Simulation summary

* TlSrInTe3 (Cmcm): r2SCAN+rVV10 E_above_hull 66 meV per atom, cohesive energy E_c 3.34 eV atom⁻¹, mass density 6.04 g/cm³, ΔE_f with SOC -0.904 eV atom⁻¹
* MnPd8Zn2 (Immm): r2SCAN magnitude of the Zn quadrupole coupling constant 2.55 MHz, highest NQR transition frequency for Zn 0.686 MHz
* RbClF2 (R-3m, #166), keeping the KClF2 lattice: r2SCAN wavenumber of the lowest-lying optical phonon at the Brillouin zone centre (negative if imaginary) 85.26 cm-1, direction-averaged optical dielectric constant 2.138, polarization-averaged long-wavelength refractive index 1.462, optical anisotropy Δn (n_e − n_o) 0.254
* CaIrGa3Al (Pmma): r2SCAN N(E_F) 0.20 per eV per atom
* Np2PdNaS4 (Cmcm, #63): r2SCAN enthalpy of formation -1.66 eV atom⁻¹
* CdSr2O3 (P-3m1, #164): r2SCAN+rVV10 elastic shear modulus 49 GPa, E 128 GPa
* InCs6As3 (P2_1/m, #11): r2SCAN+rVV10 shifted to the HSE06 gap static refractive index n(0) 2.66, ε_∞ 7.06, n(589 nm) 3.31, long-wavelength birefringence 0.356, birefringence Δn at 589 nm 0.804, photon energy at which the direct absorption coefficient reaches 1 μm⁻¹ 1.60 eV
* TbKGeS4 (P2_1, #4): r2SCAN+rVV10 and r2SCAN largest longitudinal piezoelectric stress constant 0.29 C m⁻², maximum d_33 over all directions 4.1 pC/N, highest piezoelectric d constant for shear deformation 7.8 pC/N, absolute hydrostatic piezoelectric constant d_h 1.5 pC/N, piezoelectric voltage constant g_33 maximized over crystal orientation 50.0 mV m/N, max. thickness-mode k² 1.2 %
* SnAg2SrSe2S2 (C2, #5): r2SCAN and r2SCAN+rVV10 (remark: signs depend on the cell's orientation) ionic contribution to the electro-optic coefficient r43 2.75 pm/V, ionic contribution to the electro-optic coefficient r32 2.31 pm/V, ionic contribution to the electro-optic coefficient r12 -1.84 pm/V, ionic contribution to the electro-optic coefficient r61 -1.48 pm/V, ionic contribution to the electro-optic coefficient r22 0.27 pm/V, ionic contribution to the electro-optic coefficient r41 -0.26 pm/V
* ZnMgGeO4 (P4_122, #91): r2SCAN static dielectric constant 9.3
* GaNi2Cd (P4/mmm, #123), keeping the MgNi2Ga lattice: r2SCAN+rVV10 DOS within ~0.2 eV of E_F 0.506 states/eV per atom, Fermi velocity averaged over the Fermi surface 5.663 10⁵ m/s
* Au2Ti (I4/mmm, #139), without spin polarization: r2SCAN volume per atom 16.8 A^3/atom [expt.: Au2Ti (I4/mmm): volume 16.74 Å³/atom (diffraction)]
* CaAg2SnS4 (I222): r2SCAN Sn–S nearest-neighbor distance 2.41 Å, Ag–S nearest-neighbor distance 2.45 Å, Ca–S nearest-neighbor distance 2.87 Å
* Ga0.9In0.1TaO4 (P2/c), random alloy: HSE06 computed band-gap energy 5.20 eV
* Mg2Pt3O8 (C2/m), interstitial Mg, in equilibrium with the phases into which the crystal would decompose: r2SCAN with HSE06 band edges (remark: further charges may be stable) defect formation energy at the valence band maximum (q = +2) 0.92 eV, defect formation energy at the valence band maximum (q = +1) 2.29 eV
* Ga2Ge3Bi5 (Pm, #6): r2SCAN+rVV10 volume per atom 30.5 A^3/atom
* Xe (P63/mmc), at 1.5 GPa: SevenNet-l3i5+D3(BJ) (machine-learned potential) wavenumber of the lowest-lying optical phonon at the Brillouin zone centre (negative if imaginary) 25.86 cm-1
* InTi2Zr2 (I4/mmm, #139): r2SCAN (remark: metallic, and in good metals electrons carry most of the heat) ratio of bulk modulus to shear modulus 2.29, longitudinal sound velocity v_L 5.02 km/s, transverse elastic wave velocity v_t 2.64 km/s, average sound speed v_avg 2.95 km/s, θ_D 321 K, κ_L,min 0.76 W/(m·K)
* C2Br3N (Cmc21), at 3 GPa: HISS computed minimum direct energy gap 4.504 eV, harmonic mean of the directional hole effective masses 1.181 m_e
* Sr2GeBr6 (P2_1/c, #14): r2SCAN+rVV10 mean Bader effective charge Q_B of Sr 1.61 e, mean Bader effective charge Q_B of Ge 0.98 e, mean Bader effective charge Q_B of Br -0.70 e
* Ga4Pt2MgSc (Amm2, #38): r2SCAN magnitude of the Mg quadrupole coupling constant 8.34 MHz, highest NQR transition frequency for Mg 2.23 MHz
* Mn6NbZr5 (Immm, #71): r2SCAN + spin-orbit coupling orbital moment μ_L of Nb for b-axis magnetisation -0.020 Bohr magnetons, orbital moment per Nb atom (M ∥ c) -0.023 Bohr magnetons
* HfScBa2Se6 (Fm-3m, #225): r2SCAN+rVV10 abs. cross section per particle volume (small sphere in water, 400–700 nm) 7.0 μm²/μm³, abs. cross section per particle volume (small sphere in water, 700–1350 nm) 1.8 μm²/μm³
* CuY3GeSe7 (P6_3, #173): r2SCAN wavenumber of the most intense infrared band 172 cm-1, infrared intensity I_IR of the strongest IR-active phonon 1371 km/mol, total infrared absorption intensity 3237 km/mol, highest polar LO phonon frequency 303 cm-1